First-principles data

Ag3Sb in Pmm2, orthorhombic
functional: PET-MAD-S 1.6 (machine-learned potential)
remark: without LO-TO splitting
highest zone-center phonon: 140 cm-1

alpha-AlF3 in R-3c, +3% biaxial strain in the (0001) plane
functional: GGA-PBEsol
lowest optical phonon at the zone centre (negative if imaginary): 38.78 cm⁻¹

ThIrIn in Pnma
functional: r²SCAN
magnetic moment: 0.0 μB/atom

LiGdAg2 in P4/mmm
functional: GGA-PBEsol
remark: doubtful: the cell and its end members may not have kept one structure
energy of mixing from GdAg and LiAg in the Pm-3m structure: 109.4 meV/atom

Ca4CdO5 in I4/m, tetragonal, carriers: electrons
functional: PBEsol, with HSE06's band energies
acoustic phonons' share of the electrons' resistance, to the nearest 5%: 0.0 %
electrons' density-of-states mass on HSE06's bands: 0.41 mₑ

Zr2Ag2Al in I4/mmm, tetragonal
functional: r²SCAN
width of the hyperbolic range of photon energy: 0.00 eV
chroma C*: 1
lightness L*: 82
redness a*: -1
yellowness b*: 0.00
least plasma energy over polarisations: 3.73 eV

Ca3GeAs in Pm-3m, cubic
functional: PET-OMat-S (machine-learned potential)
shear modulus (Hill average): 20.00 GPa
Young's modulus (Hill average): 49.84 GPa
elastic constant C11: 80.56 GPa
elastic constant C12: 8.75 GPa
elastic constant C44: 13.23 GPa
Poisson's ratio (Hill average): 0.246

CaVSbO6 in P3, trigonal
functional: r²SCAN
volume: 13 Å³/atom

δ1-molybdenum mononitride (11-20) surface, 7.2 Å film
functional: SevenNet-l3i5 (machine-learned potential)
surface energy: 1.7 J/m2

NaAgSb2O6 in R3, rhombohedral
functional: r2SCAN+rVV10
density: 5.94 g/cm³
energy above competing phases: 16 meV/atom
cohesive energy: 4.20 eV/atom

layered lithium chromite in R-3m, rhombohedral
functional: r2SCAN+U
volume: 9 Å³/atom
expt.: volume = 8.76 Å³/atom (diffraction)

Ti2V2AlC3 in P3m1, trigonal
functional: r²SCAN
volume: 11 Å³/atom